{"compound": "NbV5IrAu", "space_group": "Pmm2", "method": "PET-OMat-S (machine-learned potential)", "average volume per atom [Å3/atom]": 14.7}
{"compound": "Sn2BO3Br", "space_group": "P321", "method": "hybrid DFT (HSE06)", "average volume per atom [Å3/atom]": 19.7}
{"compound": "LaNi2GaSn", "space_group": "P4/nmm", "method": "DFT (r2SCAN)", "average volume per atom [Å3/atom]": 18.9}
{"compound": "Ba3Ca3Bi2SbH3", "space_group": "R32", "system": "at 2 GPa", "method": "hybrid DFT (HSE06)", "average volume per atom [Å3/atom]": 27.6}
{"compound": "BaCaPa2O7", "space_group": "I-4m2", "method": "DFT (r2SCAN)", "average volume per atom [Å3/atom]": 17.6}
{"compound": "ScMoC2", "space_group": "R-3m", "method": "DFT (r2SCAN)", "average volume per atom [Å3/atom]": 11.1}
{"compound": "Na3LiBr4", "space_group": "Pm-3m", "method": "DFT (LDA)", "average volume per atom [Å3/atom]": 23.1}
{"compound": "CoPtSbO6", "space_group": "P42nm", "method": "r²SCAN+U", "average volume per atom [Å3/atom]": 10.8}
{"compound": "Nb14WMn", "space_group": "P4/mmm", "method": "DFT (r2SCAN)", "average volume per atom [Å3/atom]": 17.6}
{"compound": "4H-SiC", "system": "uniaxial strain ε = +2.4% along [11-20]", "method": "DFT (r2SCAN)", "average volume per atom [Å3/atom]": 10.5, "experiment": "unstrained SiC (R3m): volume = 10.35 Å³/atom (diffraction)"}
{"compound": "ScCuOTe", "space_group": "R-3m", "method": "DFT (PBEsol)", "average volume per atom [Å3/atom]": 16.5}
{"compound": "WNi2Cu", "space_group": "P4/mmm", "method": "MACE-MPA-0 (machine-learned potential)", "average volume per atom [Å3/atom]": 12.6}
{"compound": "C11H15AuCl2N2O2", "space_group": "P1", "method": "r²SCAN+D3(BJ)-ATM", "average volume per atom [Å3/atom]": 10.0, "experiment": "volume = 10.55 Å³/atom (296 K, diffraction)"}
{"compound": "LiCdZnInTe4", "space_group": "I-4", "method": "DFT (r2SCAN)", "average volume per atom [Å3/atom]": 32.4}
{"compound": "Mg2Zn3", "space_group": "Fdd2", "method": "DFT (r2SCAN)", "average volume per atom [Å3/atom]": 17.5}
{"compound": "CaAg3Ga2", "space_group": "Cmmm", "method": "hybrid DFT (HSE06)", "average volume per atom [Å3/atom]": 20.0}